Reported measurements

Q: What unit cell volume has been measured for TiCo3 (cubic, Pm-3m, 4 atoms per cell)?
A: 47.2 Å³.

Q: What unit cell volume has been measured for EuFe4P12 (filled skutterudite, Im-3, 34 atoms per cell)?
A: 475.6 Å³.

Task: give the experimental result for TbMn2Si2 (ThCr2Si2 type, I4/mmm, 10 atoms per cell, powder, X-ray diffraction).
Answer: unit cell volume 161.7 Å³

Task: give the experimental result for AsH8CNO3 (P21, 28 atoms per cell, 100 K, diffraction).
Answer: unit cell volume 265.8 Å³

Q: What unit cell volume has been measured for K2SrP4O12 (I-4, 38 atoms per cell, 296 K, diffraction)?
A: 560.1 Å³.

Q: What unit cell volume has been measured for Zn2VO4 (spinel, Fd-3m, Z = 8)?
A: 592.7 Å³.

Task: give the experimental result for C11H9N3 (P-1, 46 atoms per cell, 150 K, diffraction).
Answer: unit cell volume 462.9 Å³

Q: What unit cell volume has been measured for AgC5O3N3H5Cl (P21212, Z = 4, 298 K, diffraction)?
A: 864.2 Å³.

Task: give the experimental result for LuAlB4 (Cmmm, 24 atoms per cell, 298 K, diffraction).
Answer: unit cell volume 237.2 Å³

Q: What unit cell volume has been measured for InCuS2 (I-42d, 16 atoms per cell, diffraction)?
A: 339.2 Å³.

Task: give the experimental result for NdSi2Ru (P21/m, Z = 2, diffraction).
Answer: unit cell volume 145.4 Å³

Q: What unit cell volume has been measured for MnSnIr (F-43m, Z = 4, diffraction)?
A: 236.3 Å³.

Q: What unit cell volume has been measured for WC (P-6m2, Z = 1)?
A: 20.71 Å³.

Q: What unit cell volume has been measured for LiPd (Pm-3m, 2 atoms per cell, diffraction)?
A: 26.38 Å³.

Q: What unit cell volume has been measured for Ag (P63/mmc, 4 atoms per cell, diffraction)?
A: 72.14 Å³.

Q: What unit cell volume has been measured for Mn4N (ε, cubic perovskite type, Pm-3m, Z = 1, powder, Debye-Scherrer X-ray diffraction)?
A: 57.87 Å³.

Task: give the experimental result for GaNb3 (A15, Pm-3n, Z = 2).
Answer: unit cell volume 138.3 Å³

Task: give the experimental result for Fe2O3 (hematite (corundum type), R-3c, hexagonal axes, Z = 6, synchrotron powder XRD refinement).
Answer: unit cell volume 300.5 Å³

Q: What unit cell volume has been measured for ZnH4C4O4 (C2/c, 52 atoms per cell, 125 K, diffraction)?
A: 522.4 Å³.

Task: give the experimental result for PbI2 (P-3m1, 3 atoms per cell, powder X-ray diffraction).
Answer: unit cell volume 125.8 Å³

Q: What unit cell volume has been measured for RhSi (B20, P213, 8 atoms per cell)?
A: 103.2 Å³.

Q: What unit cell volume has been measured for Ni3Mo (Pmmn, 8 atoms per cell, diffraction)?
A: 95.23 Å³.

Task: give the experimental result for BeSe (zincblende, F-43m, 8 atoms per cell).
Answer: unit cell volume 133.4 Å³

Task: give the experimental result for H9C6N2ClO2 (Pca21, Z = 4, 296 K, diffraction).
Answer: unit cell volume 834.6 Å³

Task: give the experimental result for K2OsBr6 (K2PtCl6 type (J1_1), Fm-3m, 36 atoms per cell).
Answer: unit cell volume 1099 Å³

Task: give the experimental result for NdOs4As12 (Im-3, Z = 2, X-ray diffraction).
Answer: unit cell volume 620.5 Å³

Task: give the experimental result for PrAs (NaCl type, Fm-3m, 8 atoms per cell, 298 K).
Answer: unit cell volume 217.1 Å³

Task: give the experimental result for C7H8AgN5O3 (P-1, 48 atoms per cell, 298 K, diffraction).
Answer: unit cell volume 480.2 Å³

Task: give the experimental result for Dy(MnAl2)4 (I4/mmm, Z = 2, diffraction).
Answer: unit cell volume 399.8 Å³

Task: give the experimental result for YbIr2 (Fd-3m, 24 atoms per cell, powder X-ray diffraction).
Answer: unit cell volume 418 Å³

Q: What unit cell volume has been measured for LuAl2 (Fd-3m, Z = 8, X-ray diffraction)?
A: 464.2 Å³.

Q: What unit cell volume has been measured for K3ZnNCl4O3 (Pnma, 48 atoms per cell, 293 K, diffraction)?
A: 1087 Å³.